beta-Li2SO4 by r2SCAN → constant-volume heat capacity at 50 K 18.2 J/(mol K), constant-volume heat capacity at 100 K 42.7 J/(mol K), constant-volume heat capacity at 200 K 84.0 J/(mol K), constant-volume heat capacity at 298 K 111.3 J/(mol K), constant-volume heat capacity at 600 K 149.8 J/(mol K), constant-volume heat capacity at 1000 K 164.5 J/(mol K) [experimental value: heat capacity = 118 J/(mol K) (298.15 K, evaluated compilation)]
TiGeMoO6 (space group P-31c, No. 163) by r²SCAN+U → constant-volume heat capacity at 50 K 13.5 J/(mol K), constant-volume heat capacity at 100 K 51.3 J/(mol K), constant-volume heat capacity at 200 K 124.2 J/(mol K), constant-volume heat capacity at 298 K 164.7 J/(mol K), constant-volume heat capacity at 600 K 206.1 J/(mol K), constant-volume heat capacity at 1000 K 217.8 J/(mol K)
MgNiGe2O6 (space group C2/c) by r²SCAN+U → constant-volume heat capacity at 50 K 21 J/(mol K), constant-volume heat capacity at 100 K 70 J/(mol K), constant-volume heat capacity at 200 K 142 J/(mol K), constant-volume heat capacity at 298 K 181 J/(mol K), constant-volume heat capacity at 600 K 226 J/(mol K), constant-volume heat capacity at 1000 K 240 J/(mol K)
Sr2CoInO5 (space group Cmc21) by r²SCAN+U → constant-volume heat capacity at 50 K 34.2 J/(mol K), constant-volume heat capacity at 100 K 88.2 J/(mol K), constant-volume heat capacity at 200 K 157.5 J/(mol K), constant-volume heat capacity at 298 K 187.2 J/(mol K), constant-volume heat capacity at 600 K 214.2 J/(mol K), constant-volume heat capacity at 1000 K 220.5 J/(mol K)
AgAuAl2Te4 (space group I-4, No. 82) by r²SCAN+rVV10 → constant-volume heat capacity at 50 K 91.2 J/(mol K), constant-volume heat capacity at 100 K 140.0 J/(mol K), constant-volume heat capacity at 200 K 177.6 J/(mol K), constant-volume heat capacity at 298 K 188.8 J/(mol K), constant-volume heat capacity at 600 K 196.8 J/(mol K), constant-volume heat capacity at 1000 K 198.4 J/(mol K)
ZrFeP (space group Pnma) by r2SCAN → constant-volume heat capacity at 50 K 10.8 J/(mol K), constant-volume heat capacity at 100 K 35.1 J/(mol K), constant-volume heat capacity at 200 K 59.1 J/(mol K), constant-volume heat capacity at 298 K 66.9 J/(mol K), constant-volume heat capacity at 600 K 72.6 J/(mol K), constant-volume heat capacity at 1000 K 74.1 J/(mol K)
Janus SnSeS (space group P3m1, No. 156) by r²SCAN+rVV10 → constant-volume heat capacity at 50 K 21.0 J/(mol K), constant-volume heat capacity at 100 K 45.9 J/(mol K), constant-volume heat capacity at 200 K 64.8 J/(mol K), constant-volume heat capacity at 298 K 69.9 J/(mol K), constant-volume heat capacity at 600 K 73.5 J/(mol K), constant-volume heat capacity at 1000 K 74.4 J/(mol K)
α-Ni2P2O7 by r²SCAN+U → constant-volume heat capacity at 50 K 21 J/(mol K), constant-volume heat capacity at 100 K 68 J/(mol K), constant-volume heat capacity at 200 K 136 J/(mol K), constant-volume heat capacity at 298 K 178 J/(mol K), constant-volume heat capacity at 600 K 236 J/(mol K), constant-volume heat capacity at 1000 K 258 J/(mol K)
LaIrIn5 (space group P4/mmm, No. 123) by r2SCAN → constant-volume heat capacity at 50 K 86.8 J/(mol K), constant-volume heat capacity at 100 K 141.4 J/(mol K), constant-volume heat capacity at 200 K 165.2 J/(mol K), constant-volume heat capacity at 298 K 170.1 J/(mol K), constant-volume heat capacity at 600 K 173.6 J/(mol K), constant-volume heat capacity at 1000 K 174.3 J/(mol K)
Sr2Ca3As4 (space group P21/c, No. 14) by r²SCAN+rVV10 → constant-volume heat capacity at 50 K 80.1 J/(mol K), constant-volume heat capacity at 100 K 160.2 J/(mol K), constant-volume heat capacity at 200 K 204.3 J/(mol K), constant-volume heat capacity at 298 K 215.1 J/(mol K), constant-volume heat capacity at 600 K 222.3 J/(mol K), constant-volume heat capacity at 1000 K 223.2 J/(mol K)
Sr2AuF6 (space group Cmce) by r2SCAN → constant-volume heat capacity at 50 K 51.3 J/(mol K), constant-volume heat capacity at 100 K 117.9 J/(mol K), constant-volume heat capacity at 200 K 181.8 J/(mol K), constant-volume heat capacity at 298 K 202.5 J/(mol K), constant-volume heat capacity at 600 K 218.7 J/(mol K), constant-volume heat capacity at 1000 K 222.3 J/(mol K)
Y2BiIrO8 (space group Cmmm) by r2SCAN → constant-volume heat capacity at 50 K 41 J/(mol K), constant-volume heat capacity at 100 K 102 J/(mol K), constant-volume heat capacity at 200 K 190 J/(mol K), constant-volume heat capacity at 298 K 235 J/(mol K), constant-volume heat capacity at 600 K 280 J/(mol K), constant-volume heat capacity at 1000 K 292 J/(mol K)
LaMg2Ni (space group Cmcm, No. 63) by r2SCAN → constant-volume heat capacity at 50 K 34.4 J/(mol K), constant-volume heat capacity at 100 K 66.4 J/(mol K), constant-volume heat capacity at 200 K 88.4 J/(mol K), constant-volume heat capacity at 298 K 94.4 J/(mol K), constant-volume heat capacity at 600 K 98.4 J/(mol K), constant-volume heat capacity at 1000 K 99.2 J/(mol K)
MnN2Se2 (space group C2/m) by r²SCAN+rVV10 → constant-volume heat capacity at 50 K 47.5 J/(mol K), constant-volume heat capacity at 100 K 83.5 J/(mol K), constant-volume heat capacity at 200 K 105.5 J/(mol K), constant-volume heat capacity at 298 K 111.0 J/(mol K), constant-volume heat capacity at 600 K 116.0 J/(mol K), constant-volume heat capacity at 1000 K 119.5 J/(mol K)
LaZrO2N (space group Pnma, No. 62) by r2SCAN → constant-volume heat capacity at 50 K 19.5 J/(mol K), constant-volume heat capacity at 100 K 48.0 J/(mol K), constant-volume heat capacity at 200 K 84.5 J/(mol K), constant-volume heat capacity at 298 K 101.5 J/(mol K), constant-volume heat capacity at 600 K 118.0 J/(mol K), constant-volume heat capacity at 1000 K 122.0 J/(mol K)
GaAl2Sb3 (space group Cc) by r²SCAN+rVV10 → constant-volume heat capacity at 50 K 48.0 J/(mol K), constant-volume heat capacity at 100 K 88.8 J/(mol K), constant-volume heat capacity at 200 K 126.0 J/(mol K), constant-volume heat capacity at 298 K 138.0 J/(mol K), constant-volume heat capacity at 600 K 146.4 J/(mol K), constant-volume heat capacity at 1000 K 148.8 J/(mol K)
SrPdIn2 (space group Cmcm, No. 63) by r2SCAN → constant-volume heat capacity at 50 K 52.0 J/(mol K), constant-volume heat capacity at 100 K 82.8 J/(mol K), constant-volume heat capacity at 200 K 94.8 J/(mol K), constant-volume heat capacity at 298 K 97.6 J/(mol K), constant-volume heat capacity at 600 K 99.2 J/(mol K), constant-volume heat capacity at 1000 K 99.6 J/(mol K)
La5V2O12 (space group C2, No. 5) by r²SCAN+U → constant-volume heat capacity at 50 K 66 J/(mol K), constant-volume heat capacity at 100 K 173 J/(mol K), constant-volume heat capacity at 200 K 315 J/(mol K), constant-volume heat capacity at 298 K 384 J/(mol K), constant-volume heat capacity at 600 K 446 J/(mol K), constant-volume heat capacity at 1000 K 464 J/(mol K)
ruarsite (RuAsS) (space group P21/c, No. 14) by r2SCAN → constant-volume heat capacity at 50 K 7.2 J/(mol K), constant-volume heat capacity at 100 K 29.4 J/(mol K), constant-volume heat capacity at 200 K 55.8 J/(mol K), constant-volume heat capacity at 298 K 65.1 J/(mol K), constant-volume heat capacity at 600 K 72.3 J/(mol K), constant-volume heat capacity at 1000 K 73.8 J/(mol K)
ThOTe (space group P4/nmm, No. 129) by r²SCAN+rVV10 → constant-volume heat capacity at 50 K 24.3 J/(mol K), constant-volume heat capacity at 100 K 45.0 J/(mol K), constant-volume heat capacity at 200 K 62.1 J/(mol K), constant-volume heat capacity at 298 K 68.4 J/(mol K), constant-volume heat capacity at 600 K 73.2 J/(mol K), constant-volume heat capacity at 1000 K 74.1 J/(mol K)
CaPd3In2 (space group P63/mmc, No. 194) by r2SCAN → constant-volume heat capacity at 50 K 63.6 J/(mol K), constant-volume heat capacity at 100 K 114.0 J/(mol K), constant-volume heat capacity at 200 K 139.2 J/(mol K), constant-volume heat capacity at 298 K 144.6 J/(mol K), constant-volume heat capacity at 600 K 148.2 J/(mol K), constant-volume heat capacity at 1000 K 149.4 J/(mol K)
FeIn2S4 (space group I-42m, No. 121) by r²SCAN+rVV10 → constant-volume heat capacity at 50 K 50.4 J/(mol K), constant-volume heat capacity at 100 K 94.5 J/(mol K), constant-volume heat capacity at 200 K 142.1 J/(mol K), constant-volume heat capacity at 298 K 158.2 J/(mol K), constant-volume heat capacity at 600 K 170.1 J/(mol K), constant-volume heat capacity at 1000 K 172.9 J/(mol K)
Rb2AgNbS4 (space group Fddd, No. 70) by r²SCAN+rVV10 → constant-volume heat capacity at 50 K 83.2 J/(mol K), constant-volume heat capacity at 100 K 131.2 J/(mol K), constant-volume heat capacity at 200 K 170.4 J/(mol K), constant-volume heat capacity at 298 K 184.0 J/(mol K), constant-volume heat capacity at 600 K 195.2 J/(mol K), constant-volume heat capacity at 1000 K 197.6 J/(mol K)
V3O2F5 (space group Immm, No. 71) by r²SCAN+U → constant-volume heat capacity at 50 K 25 J/(mol K), constant-volume heat capacity at 100 K 73 J/(mol K), constant-volume heat capacity at 200 K 154 J/(mol K), constant-volume heat capacity at 298 K 195 J/(mol K), constant-volume heat capacity at 600 K 233 J/(mol K), constant-volume heat capacity at 1000 K 243 J/(mol K)
TmWO4Cl (space group P-1, No. 2) by r2SCAN → constant-volume heat capacity at 50 K 35.7 J/(mol K), constant-volume heat capacity at 100 K 77.0 J/(mol K), constant-volume heat capacity at 200 K 118.3 J/(mol K), constant-volume heat capacity at 298 K 137.2 J/(mol K), constant-volume heat capacity at 600 K 161.0 J/(mol K), constant-volume heat capacity at 1000 K 169.4 J/(mol K)
BaZnO2 (space group P3121, No. 152) by r2SCAN → constant-volume heat capacity at 50 K 23.6 J/(mol K), constant-volume heat capacity at 100 K 50.0 J/(mol K), constant-volume heat capacity at 200 K 75.6 J/(mol K), constant-volume heat capacity at 298 K 86.4 J/(mol K), constant-volume heat capacity at 600 K 96.0 J/(mol K), constant-volume heat capacity at 1000 K 98.4 J/(mol K)
Cs2AgI3 (space group Pnma, No. 62) by r²SCAN+rVV10 → constant-volume heat capacity at 50 K 113.4 J/(mol K), constant-volume heat capacity at 100 K 138.6 J/(mol K), constant-volume heat capacity at 200 K 147.0 J/(mol K), constant-volume heat capacity at 298 K 148.2 J/(mol K), constant-volume heat capacity at 600 K 149.4 J/(mol K), constant-volume heat capacity at 1000 K 149.4 J/(mol K)
Li2BeSiS4 (space group I-4, No. 82) by r2SCAN → constant-volume heat capacity at 50 K 21.6 J/(mol K), constant-volume heat capacity at 100 K 64.8 J/(mol K), constant-volume heat capacity at 200 K 129.6 J/(mol K), constant-volume heat capacity at 298 K 160.0 J/(mol K), constant-volume heat capacity at 600 K 188.0 J/(mol K), constant-volume heat capacity at 1000 K 195.2 J/(mol K)
ordered Ga0.875Al0.125Sb (space group F-43m, No. 216) by r²SCAN+rVV10 → constant-volume heat capacity at 50 K 17.6 J/(mol K), constant-volume heat capacity at 100 K 33.2 J/(mol K), constant-volume heat capacity at 200 K 44.2 J/(mol K), constant-volume heat capacity at 298 K 47.2 J/(mol K), constant-volume heat capacity at 600 K 49.2 J/(mol K), constant-volume heat capacity at 1000 K 49.6 J/(mol K)
ZnCrTiS4 (space group Imma, No. 74) by r2SCAN → constant-volume heat capacity at 50 K 27.3 J/(mol K), constant-volume heat capacity at 100 K 78.4 J/(mol K), constant-volume heat capacity at 200 K 135.8 J/(mol K), constant-volume heat capacity at 298 K 154.7 J/(mol K), constant-volume heat capacity at 600 K 169.4 J/(mol K), constant-volume heat capacity at 1000 K 172.9 J/(mol K)
SCl2 (space group P212121, No. 19) by r²SCAN+rVV10 → constant-volume heat capacity at 50 K 30.6 J/(mol K), constant-volume heat capacity at 100 K 48.0 J/(mol K), constant-volume heat capacity at 200 K 61.8 J/(mol K), constant-volume heat capacity at 298 K 67.5 J/(mol K), constant-volume heat capacity at 600 K 72.6 J/(mol K), constant-volume heat capacity at 1000 K 74.1 J/(mol K)
Ba3Sc2TeO9 (space group P63mc, No. 186) by r2SCAN → constant-volume heat capacity at 50 K 70 J/(mol K), constant-volume heat capacity at 100 K 150 J/(mol K), constant-volume heat capacity at 200 K 250 J/(mol K), constant-volume heat capacity at 298 K 300 J/(mol K), constant-volume heat capacity at 600 K 351 J/(mol K), constant-volume heat capacity at 1000 K 366 J/(mol K)